Simulation summary

PBEsol+DMFT gives hexagonal CrHfZrC [P6̄m2] (on the lattice of ZrWCrC) an electronic heat capacity coefficient of 11.232 mJ/(mol K²).

DFT (r2SCAN) gives monoclinic MoTe₂O₇ [P2₁/c] a phonon entropy Sph(50 K) of 22 J/(mol K), a phonon entropy Sph(100 K) of 65 J/(mol K), a phonon entropy Sph(200 K) of 148 J/(mol K), a phonon entropy Sph(298 K) of 217 J/(mol K), a phonon entropy Sph(600 K) of 364 J/(mol K) and a phonon entropy Sph(1000 K) of 484 J/(mol K).

DFT (r2SCAN) predicts that tetragonal Zr₈Hf [I4/mmm] has a convex hull distance ΔE_hull of 82 meV atom⁻¹, a cohesive energy Ec of 5.69 eV per atom, a DOS at the Fermi level of 1.44 per eV per atom, a band value of the electronic specific heat coefficient of 30.51 mJ/(mol K²), a mass per unit volume of 7.20 g/cc and a formation energy per atom including spin-orbit coupling of 0.070 eV per atom.

r2SCAN+U gives orthorhombic SnNiZnO₄ [Imma] a heat capacity at 50 K and constant volume of 16.8 J/(mol K), a heat capacity at 100 K and constant volume of 51.1 J/(mol K), a heat capacity at 200 K and constant volume of 105.7 J/(mol K), a heat capacity at 298 K and constant volume of 134.4 J/(mol K), a heat capacity at 600 K and constant volume of 162.4 J/(mol K) and a heat capacity at 1000 K and constant volume of 170.1 J/(mol K).

PBEsol+DMFT gives a (10-10) film of Rh2In2Sn (about 8 Å thick (on the ordered crystal's own axes)) an electronic heat capacity coefficient of 7.125 mJ/(mol K²).

DFT (r2SCAN) predicts that trigonal strontium closo-dodecaborate (SrB12H12) [P31c] has a phonon entropy Sph(50 K) of 20 J/(mol K), a phonon entropy Sph(100 K) of 52 J/(mol K), a phonon entropy Sph(200 K) of 110 J/(mol K), a phonon entropy Sph(298 K) of 178 J/(mol K), a phonon entropy Sph(600 K) of 400 J/(mol K) and a phonon entropy Sph(1000 K) of 635 J/(mol K).

PBEsol+DMFT gives hexagonal Zn₂GaFe₃ [P6/mmm] (remark: not the ground state) an electronic heat capacity coefficient of 115.92 mJ/(mol K²).

DFT (r2SCAN) predicts that Ca2Cu3ZnSi4 [P-4m2] has a convex hull distance ΔE_hull of 50 meV atom⁻¹, a cohesive energy Ec of 3.97 eV per atom, a DOS at the Fermi level of 0.30 per eV per atom, a band value of the electronic specific heat coefficient of 7.1 mJ/(mol K²) and a mass per unit volume of 4.58 g/cc.

DFT (r2SCAN) predicts that SrAg3Al [Cmcm] has a convex hull distance ΔE_hull of 68 meV atom⁻¹, a cohesive energy Ec of 3.00 eV per atom, a DOS at the Fermi level of 0.37 per eV per atom, a band value of the electronic specific heat coefficient of 4.40 mJ/(mol K²) and a mass per unit volume of 6.72 g/cc.

DFT (r2SCAN) gives La2MnO2Se2 [Cmc21] a heat capacity at 50 K and constant volume of 53.2 J/(mol K), a heat capacity at 100 K and constant volume of 101.5 J/(mol K), a heat capacity at 200 K and constant volume of 142.8 J/(mol K), a heat capacity at 298 K and constant volume of 157.5 J/(mol K), a heat capacity at 600 K and constant volume of 170.1 J/(mol K) and a heat capacity at 1000 K and constant volume of 172.9 J/(mol K).

r2SCAN+U+rVV10 predicts that tetragonal CrRb₃Cl₇ [P4/mbm] has a convex hull distance ΔE_hull of 80 meV atom⁻¹, a DOS at the Fermi level of 0.82 per eV per atom, a band value of the electronic specific heat coefficient of 21.3 mJ/(mol K²) and a mass per unit volume of 2.99 g/cc.

r2SCAN+rVV10 gives VSe2 [C2/m] a convex hull distance ΔE_hull of 10 meV atom⁻¹, a cohesive energy Ec of 4.29 eV per atom, a DOS at the Fermi level of 0.44 per eV per atom, a band value of the electronic specific heat coefficient of 3.09 mJ/(mol K²) and a mass per unit volume of 5.62 g/cc.

PBEsol+DMFT predicts that monoclinic Cu₄PtRh₃ [P2/m] has an electronic heat capacity coefficient of 18.672 mJ/(mol K²).

DFT (PBEsol) predicts that tetragonal V₂LaSi₂C [P4/mmm] has a frequency of the lowest Γ-point optical mode (negative values denote imaginary frequencies) of 160.3 cm^-1, a mean coefficient of linear thermal expansion at T = 300 K of 7.080 ×10⁻⁶ K⁻¹, a Gruneisen gamma at 300 K of 1.445, a heat capacity at constant pressure (300 K) of 128.58 J/(mol K) and a standard entropy at 298.15 K of 130.32 J/(mol K).

DFT (r2SCAN) gives monoclinic In₂Rh₄Ba₃ [C2/m] a convex hull distance ΔE_hull of 11 meV atom⁻¹, a cohesive energy Ec of 4.03 eV per atom, a DOS at the Fermi level of 0.54 per eV per atom, a band value of the electronic specific heat coefficient of 11.34 mJ/(mol K²) and a mass per unit volume of 7.45 g/cc.

DFT (r2SCAN) gives hexagonal Bi₂Ge₃O₉ [P6₃/m] an equilibrium volume at 300 K of 15.13 Å^3/atom, a mass density at 300 K of 6.11 g/cc, a static bulk modulus B0 of 50 GPa, a bulk modulus at 0 K of 48 GPa, a bulk modulus at 300 K of 47 GPa and a heat capacity at constant pressure (T = 300 K) of 263 J/(mol K). When it is measured, the volume is 14.86 Å³/atom (diffraction).

DFT (r2SCAN) gives K2Br3F6 [C2/c] a convex hull distance ΔE_hull of 63 meV atom⁻¹, a cohesive energy Ec of 2.57 eV per atom, a DOS at the Fermi level of 0.18 per eV per atom, a band value of the electronic specific heat coefficient of 4.6 mJ/(mol K²) and a mass per unit volume of 2.82 g/cc.

DFT (r2SCAN) gives La4Ru2Rh [Fdd2] a convex hull distance ΔE_hull of 77 meV atom⁻¹, a cohesive energy Ec of 5.18 eV per atom, a DOS at the Fermi level of 0.74 per eV per atom, a band value of the electronic specific heat coefficient of 12.25 mJ/(mol K²) and a mass per unit volume of 7.92 g/cc.

DFT (r2SCAN) predicts that hexagonal Sc₁₀Si₃As₃ [P6̄2m] has a convex hull distance ΔE_hull of 0.0 meV atom⁻¹, a cohesive energy Ec of 4.96 eV per atom, a DOS at the Fermi level of 0.63 per eV per atom, a band value of the electronic specific heat coefficient of 23.7 mJ/(mol K²) and a mass per unit volume of 4.04 g/cc.

PBEsol+DMFT predicts that hexagonal Ni₇Hf [P6̄m2] (+3.6% shear strain between [1-100] and [0001]) has an electronic heat capacity coefficient of 61.160 mJ/(mol K²).

DFT (r2SCAN) gives MoPd2Zn [P4/mmm] a convex hull distance ΔE_hull of 96 meV atom⁻¹, a cohesive energy Ec of 4.09 eV per atom, a DOS at the Fermi level of 0.38 per eV per atom, a band value of the electronic specific heat coefficient of 3.60 mJ/(mol K²) and a mass per unit volume of 10.75 g/cc.

DFT (r2SCAN) predicts that skutterudite Os₄CeAs₁₂ has a convex hull distance ΔE_hull of 0.0 meV atom⁻¹, a cohesive energy Ec of 4.60 eV per atom, a DOS at the Fermi level of 0.15 per eV per atom, a band value of the electronic specific heat coefficient of 5.9 mJ/(mol K²), a mass per unit volume of 9.54 g/cc and a formation energy per atom including spin-orbit coupling of -0.426 eV per atom.

DFT (r2SCAN) gives Ba2Sb2O7 [Imma] a heat capacity at 50 K and constant volume of 43 J/(mol K), a heat capacity at 100 K and constant volume of 99 J/(mol K), a heat capacity at 200 K and constant volume of 178 J/(mol K), a heat capacity at 298 K and constant volume of 218 J/(mol K), a heat capacity at 600 K and constant volume of 257 J/(mol K) and a heat capacity at 1000 K and constant volume of 267 J/(mol K).

DFT (r2SCAN) predicts that monoclinic Zn₂La₃Si₄ [C2/m] has a convex hull distance ΔE_hull of 0.0 meV atom⁻¹, a cohesive energy Ec of 4.49 eV per atom, a DOS at the Fermi level of 0.34 per eV per atom, a band value of the electronic specific heat coefficient of 7.20 mJ/(mol K²) and a mass per unit volume of 5.53 g/cc.